1. Co$_{4}$NiPt$_{3}$ (Immm): r²SCAN with spin–orbit coupling spin magnetisation 1.12 T
2. V3Fe4 (R-3): r²SCAN with spin–orbit coupling spin magnetisation 0.61 T
3. CaY$_{2}$Ni$_{9}$ (R$\bar{3}$m): r²SCAN with spin–orbit coupling spin magnetisation 0.16 T
4. Mn$_{5}$Sn$_{7}$ (I4mm): r²SCAN with spin–orbit coupling spin magnetisation 0.51 T
5. MnPtAu$_{6}$ (C2/m): r²SCAN with spin–orbit coupling spin magnetisation 0.38 T
6. Ba4Fe2PtO10 (Cmce): r²SCAN with spin–orbit coupling spin magnetisation 0.37 T
7. Cs2CrSe2S (C2/c): r²SCAN with spin–orbit coupling spin magnetisation 0.12 T
8. FeNi$_{5}$Zn$_{4}$ (P4/mmm): r²SCAN with spin–orbit coupling spin magnetisation 0.40 T
9. MnCo3 (Pmmn): r²SCAN with spin–orbit coupling spin magnetisation 2.24 T [measured: Co0.75Mn0.25 (alloy, Fm-3m): saturation moment per atom = 0.5 μB (magnetisation)]
10. Hf3Co2Ir (P4/mmm): r²SCAN with spin–orbit coupling spin magnetisation 0.30 T
11. FeNiZn$_{2}$ (P4/mmm): r²SCAN with spin–orbit coupling spin magnetisation 0.61 T
12. Co2MnTe6 (C2/m): r²SCAN with spin–orbit coupling spin magnetisation 0.14 T